According to r²SCAN+rVV10, NaAgMgI4 [Imma] has a volume per atom of 34.2 Å³ per atom. According to DFT-r2SCAN, the barium tin titanium oxide Ba<sub>2</sub>SnTiO<sub>6</sub> [Fm-3m, no. 225] has a volume per atom of 13.4 Å³ per atom. According to DFT (LDA), TaMo<sub>4</sub> intermetallic [I4/m, no. 87] has a volume per atom of 15.5 Å³ per atom. At the DFT-r2SCAN level, Hf<sub>2</sub>Be<sub>2</sub>Tl intermetallic [Cmmm, no. 65] shows a volume per atom of 16.4 Å³ per atom. According to DFT-r2SCAN, Na3SeF [Pm-3m] has a volume per atom of 18.0 Å³ per atom. At the DFT-PBEsol level, NiAs-type TiTe (pressure: 1.5 GPa) shows a volume per atom of 20.1 Å³ per atom. When TiTe (P63/mmc) at ambient pressure is measured, the volume is 20.34 Å³/atom (diffraction). According to DFT-r2SCAN, V5Mo2Al [I4/mmm] has a volume per atom of 14.0 Å³ per atom. According to rev-vdW-DF2, PF<sub>3</sub> [P6<sub>3</sub>, no. 173] (pressure: 1 GPa) has a volume per atom of 15.8 Å³ per atom. According to SCAN, TlBiS2 [R-3m] has a volume per atom of 27.1 Å³ per atom. Experimentally, it has a volume of 26.59 Å³/atom (295 K, diffraction). According to DFT (LDA), the calcium titanium gold germanide CaTiAu<sub>2</sub>Ge [I-4m2, no. 119] has a volume per atom of 19.1 Å³ per atom. According to DFT-r2SCAN, CaY<sub>5</sub>Zn<sub>6</sub> intermetallic [Cmmm, no. 65] has a volume per atom of 22.8 Å³ per atom. At the SevenNet-0 (machine-learned potential) level, the potassium magnesium bismuth bromide KMgBiBr<sub>6</sub> [P312, no. 149] (pressure: 3 GPa) shows a volume per atom of 31.6 Å³ per atom. According to DFT-r2SCAN, UPdAs2 [P4/nmm] has a volume per atom of 19.4 Å³ per atom. According to DFT-r2SCAN, the manganese palladium germanide MnPd<sub>14</sub>Ge [Amm2, no. 38] has a volume per atom of 14.9 Å³ per atom. At the DFT-PBEsol level, VRe intermetallic [Pm-3m, no. 221] shows a volume per atom of 13.6 Å³ per atom. According to DFT-r2SCAN, Gd<sub>3</sub>Si<sub>2</sub>S<sub>8</sub>At [C2/c, no. 15] has a volume per atom of 23.2 Å³ per atom. At the r²SCAN+SOC level, Ca2AgAu5Ga4 [Immm] shows a volume per atom of 19.3 Å³ per atom. At the PET-OMat-S (machine-learned potential) level, HfTiO4 [C2/m] shows a volume per atom of 13.0 Å³ per atom. At the r²SCAN+rVV10 level, Cs<sub>4</sub>GeTe<sub>6</sub> [P2<sub>1</sub>/c, no. 14] shows a volume per atom of 43.3 Å³ per atom. According to DFT-r2SCAN, Cd<sub>4</sub>Se<sub>3</sub>Te [Cm, no. 8] (+1.2% (100) biaxial strain) has a volume per atom of 30.9 Å³ per atom. According to r²SCAN+rVV10, C16H14INS [P-1] has a volume per atom of 10.9 Å³ per atom. According to PET-OMAD-S (machine-learned potential), the cesium bromide CsBr [P6<sub>3</sub>/mmc, no. 194] has a volume per atom of 46.2 Å³ per atom. At the DFT-r2SCAN level, LiLaAmSbO6 [P-1] shows a volume per atom of 12.6 Å³ per atom. At the r²SCAN+rVV10 level, Sn<sub>7</sub>TeBr<sub>12</sub> [R-3, no. 148] shows a volume per atom of 36.5 Å³ per atom.